Simulation summary

crystal, space group, case, experimental value, method, V/N [A^3/atom]
cubic EuIG (Eu3Fe5O12), Ia-3d, -, volume 12.20 Å³/atom (diffraction), r2SCAN, 12.2
Bi12SiO20, I23, -, volume 15.63 Å³/atom (diffraction), PBE, 16.5
NiPt4Zn3, I4/mmm, -, -, r2SCAN, 13.9
monoclinic Bi3(O2)(PO4)3, C2, -, -, r2SCAN, 14.0
rhombohedral SnHfO3, R3m, -3% biaxial strain in the (0001) plane, -, LAK, 14.1
monoclinic Rb2CeCu3Te5, C2/m, -, -, r2SCAN+rVV10, 29.9
cubic HfCrRuAl, F-43m, +2.4% biaxial strain in the (111) plane, -, SevenNet-0 (machine-learned potential), 15.4
rhombohedral Bi2Sn3Te2S4, R-3m, -, -, r2SCAN+rVV10, 27.6
orthorhombic TaNb2C, Cmmm, -, -, PBEsol, 14.9
triclinic SbAt3Br2Cl6, P-1, -, -, r2SCAN+rVV10, 33.8
tetragonal dicobalt boride (Co2B), I4/mcm, spins alternating (001) planes, Co2B (I4/mcm): volume 8.85 Å³/atom (diffraction), PBEsol, 8.3
cubic NiCuGaAl, F-43m, -, -, r2SCAN, 12.3
monoclinic C6H12MnN8O2, C2/c, -, "volume 10.11 Å³/atom (99 K, diffraction)", r2SCAN+rVV10, 9.4
rhombohedral Mg2CoCuO6, R3, -, -, PET-OMat-S (machine-learned potential), 9.8
orthorhombic Ta2PdSi2, Immm, -, -, r2SCAN, 15.0
orthorhombic Sc2AlN3, Immm, at 2.5 GPa, -, PET-OMat-S (machine-learned potential), 10.5
tetragonal Ta4MnSi3, I4/mcm, -, -, r2SCAN, 15.1
monoclinic Ca3Ga2N4, C2/m, -, -, r2SCAN, 14.4
Ga2AlIn2Sb5, R3m, -, -, HSE06, 31.4
rhombohedral Sr2Pt3Sn, R-3m, -, -, r2SCAN+D3(BJ)-ATM+SOC, 21.1
Au4Ag2Sn3, C2/m, -, -, r2SCAN, 20.4
Na2OsF7, Fd-3m, -, -, r2SCAN+rVV10, 12.7
tetragonal DyIrSi3, I4mm, -1% uniaxial strain along [100], -, PET-OMat-S (machine-learned potential), 17.2
orthorhombic Tl2Ag2TiSe4, C222, -, -, r2SCAN+rVV10, 26.9
tetragonal Lu2GeMoO8, I-4, -, -, PBEsol, 11.3
tetragonal Ti2Pt2Cu2InAl, P-4m2, -, -, r2SCAN, 15.1
orthorhombic Ta3Rh2Pt3, Immm, -, -, r2SCAN, 15.6
monoclinic FeAsSe, P21/c, -, -, PET-OMat-S (machine-learned potential), 15.9
cubic Sr6Bi2NS, Fm-3m, -, -, r2SCAN+rVV10, 31.7
orthorhombic GaAl3P2As2, Pmm2, -, -, PBEsol, 21.6
trigonal TlCr3O8, P-3, -, -, r2SCAN+U, 14.8
hexagonal Pd2Ge, P-62m, -2% biaxial strain in the (0001) plane, -, MS-B86bl, 14.7